Simulation summary

compound	space group	case	method	remark	result	experimental value
cubic Fe7Ga4Al20	Pm-3	temperature: 300	r²SCAN	-	r2SCAN BTE lattice thermal conductivity along c at 300 K 1.54 W m⁻¹ K⁻¹	-
monoclinic Ag2UV2Se6	C2/m	-	r²SCAN shifted to the HSE06 gap	-	RI (long-wavelength limit) 3.41; high-frequency dielectric constant 11.6; refractive index at a wavelength of 589 nm 2.94; optical anisotropy Δn in the long-wavelength limit 0.827; birefringence value (Δn) at λ = 589 nm 0.181; E_onset (direct absorption, α = 1/μm) 0.93 eV	-
orthorhombic CaLa3Au2	Pmc21	-	r²SCAN	-	closest La–Au contact distance 3.04 Å; closest Ca–Au contact distance 3.08 Å	-
KErS2	R-3m	-	r²SCAN+rVV10 and r²SCAN	-	wavenumber of the most intense infrared band 188 cm^-1; integrated intensity of the strongest infrared absorption band 1065 km/mol; total intensity of the IR-active modes 1360 km/mol; max. polar LO freq. 307 cm^-1	-
B1 LaP	-	interstitial phosphorus (P_i), in the growth that favours it most	r²SCAN+rVV10 with HSE06 band edges	further charges may be stable	E_f(q = +3, E_F = E_VBM) 1.27 eV; E_f(q = +2, E_F = E_VBM) 1.39 eV; E_f(q = +1, E_F = E_VBM) 1.51 eV; E_f(q = 0, E_F = E_VBM) 1.64 eV	-
monoclinic Li3SbO4	P2/c	at 300 K	r²SCAN	-	frequency below which phonons contribute 50% of κ_L in 100 nm grains 78 cm^-1; frequency below which phonons contribute 90% of κ_L in 100 nm grains 287 cm^-1	-
hexagonal UB2	P6/mmm	-	r²SCAN	-	heat of formation -0.60 eV per atom	formation enthalpy -164.43 kJ/mol (298 K)
WMoCuPt	Pmmm	-	PET-OMAD-S (machine-learned potential)	-	lowest Γ-point phonon frequency excluding acoustic modes (imaginary reported as negative) 101.8 cm^-1	-
tetragonal MgAg2SiS4	P-42m	-	LDA	-	atomic volume 20.7 Å³ per atom	-
monoclinic Ba4IrPd	C2/c	-	r²SCAN+rVV10	-	repeat distance per layer in the bulk 8.81 Å; shortest distance between atoms in adjacent layers 4.38 Å	-
Ba3Sn2S7	I4/mmm	-	revTPSS	-	calculated band gap 0.00 eV	-
orthorhombic Na2Se3	Pnma	sodium vacancy (V_Na), in the growth that favours it most	r²SCAN with HSE06 band edges	further charges may be stable	E_f(q = 0, E_F = E_VBM) 0.65 eV; E_f(q = -1, E_F = E_VBM) 1.06 eV	-
monoclinic KAlP4O12	C2/m	at 300 K	r²SCAN	-	median heat-carrier speed in the least thermally conductive direction 1.4 km/s	-
triclinic BaAu2GeSeS3	P1	-	r²SCAN+rVV10	-	formation energy relative to the convex hull 32 meV atom⁻¹; cohesive energy per atom 4.06 eV per atom; theoretical density 6.37 g cm⁻³; formation energy with SOC -0.823 eV per atom	-
monoclinic TiIrIn	C2/m	-	r²SCAN	-	EFG tensor eigenvalue V_zz for Ti 2.05 ×10²¹ V/m²; titanium electric field gradient (EFG) asymmetry parameter 0.11; magnitude of e²qQ/h at the Ti site 12.3 MHz; highest pure quadrupole resonance frequency of titanium 2.62 MHz; EFG tensor eigenvalue V_zz for In -12.3 ×10²¹ V/m²; indium electric field gradient (EFG) asymmetry parameter 0.28	-
monoclinic C6H7NO2S	Pc	-	r²SCAN+rVV10	-	n(N 2p) per atom summed over filled states 4.3; DOS-weighted average of E − E_VBM over occupied N 2p states -4.69 eV; n(S 3p) per atom summed over filled states 1.6; DOS-weighted average of E − E_VBM over occupied S 3p states -7.08 eV	-
triclinic NaGdCl4	P-1	-	r²SCAN+rVV10	-	elastic constant C24 0.1 GPa; elastic constant C25 -0.5 GPa; elastic constant C26 -3.7 GPa; elastic constant C34 -1.5 GPa; elastic constant C35 -2.1 GPa; elastic constant C36 -0.1 GPa	-
monoclinic BeGaSiN3	Cc	-	HSE	-	calculated band gap 5.77 eV	-
tetragonal V2WMo	P4/mmm	-	r²SCAN	-	N(E_F) with SOC 0.70 per eV per atom	-
amorphous (HfO2)0.947(Y2O3)0.053	-	-	r²SCAN+rVV10	a learned potential made the glass	high-frequency dielectric constant 4.47; zero-frequency dielectric constant 21.0	-
monoclinic HfO2	-	nitrogen-hydrogen pair (N_i–H_i)	PBE0	H_i–N_i(-2) can rearrange into a lower defect; the host may rearrange around H_i–N_i(-2); H_i–N_i can rearrange into a lower defect	trap level E_t − E_v (2-/0) 3.71 eV	-
rhombohedral Li2MgSe2	R3m	-	r²SCAN+rVV10	-	heat of formation -1.39 eV per atom	-
tetragonal RhPd6Au	P4/mmm	-	r²SCAN	-	bare Drude plasma energy 5.09 eV; lowest bare plasma energy over all polarisations 4.47 eV; localised surface plasmon Q factor (−ε_1/ε_2) for 633 nm light 0.80; solar absorptance of an opaque sample 26 %; luminous transmittance T_lum for a 10 nm thin film 21 %; width of the hyperbolic frequency range 0.00 eV	-
orthorhombic Zr2BC	Cmcm	-	r²SCAN	-	bare Drude plasma energy 3.73 eV; lowest bare plasma energy over all polarisations 2.90 eV; lowest plasmon energy ħω_pl 19.77 eV; solar absorptance of an opaque sample 53 %; luminous transmittance T_lum for a 10 nm thin film 29 %; width of the hyperbolic frequency range 0.05 eV	-
monoclinic C13H9BrN2O2S	P21/c	-	r²SCAN+D3(BJ)	-	length of lattice vector a 4.217 Å; length of lattice vector b 28.18 Å; c-axis length 10.24 Å; theoretical density 1.853 g cm⁻³; avg. NN distance r_NN 1.228 Å; conventional unit-cell parameter β 96.61 °	a = 4.422, b = 28.141, c = 10.335 Å (294 K, X-ray diffraction, on the paper's own axes)
barylite-1O (BaBe2Si2O7)	-	(010) surface plane	band alignment in G0W0 (on r²SCAN's bands)	about 0.6 eV less on a face of like energy	ionisation energy of the most stable surface (G₀W₀) 8.83 eV; electron affinity χ of the lowest-energy surface from G_0W_0 -0.37 eV	-
tetragonal BaLa2CuS5	I4/mcm	-	r²SCAN	-	theoretical density 4.94 g cm⁻³	-
CsKEu2Bi2	P4mm	-	r²SCAN+rVV10	-	calculated band gap 0.17 eV	-
tetragonal YTiAl	P4/nmm	-	GGA-PBEsol	-	lowest Γ-point phonon frequency excluding acoustic modes (imaginary reported as negative) 104.0 cm^-1; phonon resistivity ρ_ph perpendicular to c at T = 300 K 101.3 μΩ-cm; 300 K lattice-scattering resistivity along c 114.6 μΩ-cm; λ_ep 0.531; electronic MFP λ_e (T = 300 K) 1.949 nm	-
triclinic C16H7CuN9	P-1	-	r²SCAN+rVV10	-	formation energy relative to the convex hull 340 meV atom⁻¹; cohesive energy per atom 5.45 eV per atom; theoretical density 1.72 g cm⁻³	-
orthorhombic TiSi3C4	Amm2	+2.25% uniaxial strain along [010], other dimensions held	DD-r²SCANH	-	calculated band gap 2.30 eV	-
Lu2ZrO5	Cmcm	O vacancy, site 8f at 0 0.05 0.62, in the growth that favours it most	r²SCAN with HSE06 band edges	-	energy of defect formation with the Fermi level at the gap centre -0.01 eV	-